First-principles data

Task: estimate the HSE06 result for otavite (CdCO3) (space group R-3c).
Answer: mean atomic volume 11.6 Å^3/atom
In experiments on CdCO3 (R-3c), the volume is 11.39 Å³/atom (diffraction).

Q: What does r2SCAN, static, by perturbation theory give for RbZnVO4 (space group Pna21)?
A: The zero-frequency second-order non-linear optical coefficient d of the powder is 2.35 pm/V and the maximum static nonlinear optical coefficient d over all directions for parallel polarisations is 3.51 pm/V.

Task: estimate the r²SCAN result for GeMoAsTe2 (space group P-3m1, #164) (remark: or more).
Answer: heaviest principal electron mass 50 m_e and largest principal effective mass of holes 50 m_e

Q: What does r²SCAN give for Lu3PS3 (space group Pmmm, #47)?
A: The mean atomic volume is 23.0 Å^3/atom.

Task: estimate the PBEsol result for Sr3Ca (space group Pm-3m).
Answer: DOS within ~0.4 eV of EF 1.368 states/eV per atom, G_Hill 6.64 GPa, isotropic Young's modulus in the Voigt–Reuss–Hill (VRH) scheme 17.11 GPa, highest Γ-point phonon frequency of the simulation cell 125.6 cm⁻¹, alloy formation energy referenced to the Fm-3m phases of calcium and strontium 11.99 meV per atom and Poisson's ratio νH in the Hill approximation 0.288

Task: estimate the PBEsol result for vacancy-ordered double perovskite rubidium hexachloroplatinate.
Answer: lowest optical-branch frequency at the BZ center (negative for an imaginary mode) 48.66 cm⁻¹

Task: estimate the r²SCAN result for lanthanum tantalum oxynitride (LaTaON2) (space group C2, #5).
Answer: mass per unit volume 9.10 g cm⁻³ and cohesive energy per atom 7.09 eV/atom

Q: What does PET-OMat-S+D3(BJ) (machine-learned potential) give for a 2D sheet of ordered In0.5Ga0.5Se (space group P3m1, #156) (3 layers thick)?
A: The cleaving energy is 0.30 J/m2.

Task: estimate the r2SCAN+rVV10 result for SrNaP (space group F-43m, #216).
Answer: calculated band-gap energy 2.03 eV

Task: estimate the r²SCAN result for InPt2Ca2 (space group C2/c, #15).
Answer: mean atomic volume 22.6 Å^3/atom

Q: What does r2SCAN+rVV10 give for BaK2O2 (space group P-3m1, #164)?
A: The min. optical phonon freq. is 68 cm⁻¹, the highest zone-centre vibrational frequency including the LO shift is 409 cm⁻¹ and the vibrational frequency of potassium moving in phase with its own copies is 157 cm⁻¹.

Q: What does PBE give for a 2D sheet of ordered MoS1.5Se0.5 (ε_biax = +1% in plane) (remark: doubtful)?
A: The electron affinity χ is 4.55 eV.

Q: What does r²SCAN give for BeCaAs2 (space group I4/mmm, #139)?
A: The volume-normalized absorption cross-section of a small spherical particle in water, averaged over λ = 700–1350 nm is 5.4 μm² per μm³ and the volume-normalized absorption cross-section of a small spherical particle in water, averaged over λ = 400–700 nm is 20.2 μm² per μm³.

Q: What does r2SCAN+rVV10 give for SnIrPa (space group F-43m, #216)?
A: The mean atomic volume is 23.6 Å^3/atom.

Task: estimate the HSE06+D3 result for ordered Ga0.5Al0.5N (space group R3m, #160).
Answer: formation energy per atom -1.10 eV/atom

Task: estimate the PET-OMat-S (machine-learned potential) result for layered RhLiO2 (uniaxial strain ε = -0.8% along [11-20]).
Answer: lowest optical-branch frequency at the BZ center (negative for an imaginary mode) 140.0 cm⁻¹

Q: What does vdW-DF2 give for B32 GaLi (under biaxial strain of -3% in the (001) plane, other dimensions fixed)?
A: The average electron speed at the Fermi level is 7.819 10⁵ m/s, the ΔE vs. the undeformed cell is 6.084 meV per atom and the mean in-plane stress (negative in compression) is -2.211 GPa.

Task: estimate the r2SCAN+rVV10 result for M'-type gadolinium tantalate.
Answer: largest atom-resolved magnetic moment 6.87 μB, μ_0M_s 0.00 T and energy change from FM to the most stable non-FM ordering -1 meV per magnetic atom
In experiments on GdTaO4 (C2/c), the saturation moment per atom is 1.147 μB (powder, saturating magnetisation at 2 K and 9 T).

Q: What does PBEsol give for Li2AgSn (space group F-43m)?
A: The DOS within ~0.2 eV of EF is 0.261 states/eV per atom, the average electron speed at the Fermi level is 10.23 10⁵ m/s, the G_Hill is 27.02 GPa, the isotropic Young's modulus in the Voigt–Reuss–Hill (VRH) scheme is 69.56 GPa, the elastic tensor component C11 is 68.23 GPa and the elastic tensor component C12 is 47.59 GPa.

Q: What does r²SCAN give for tantalum dihydride (TaH2) (space group R3m, #160)?
A: The mass per unit volume is 13.21 g cm⁻³, the decomposition energy (negative if stable) is 8 meV per atom and the density of states at the Fermi level is 0.26 per eV per atom.

Task: estimate the r2SCAN+U result for FeNiNaF7 (space group Imma, #74).
Answer: mass per unit volume 3.27 g cm⁻³, decomposition energy (negative if stable) 57 meV per atom and density of states at the Fermi level 0.21 per eV per atom

Q: What does MACE-MPA-0 (machine-learned potential) give for Cr2InAgO8 (space group I-4, #82)?
A: The lowest optical-branch frequency at the BZ center (negative for an imaginary mode) is -60.86 cm⁻¹.

Task: estimate the PBEsol result for ordered Mg0.5Zn0.5O (space group P3m1, #156) (uniaxial strain ε = +3% along [11-20]).
Answer: static dielectric constant 7.8

Task: estimate the r²SCAN result for CuNbB4 (space group R-3m, #166).
Answer: formation energy per atom -0.27 eV/atom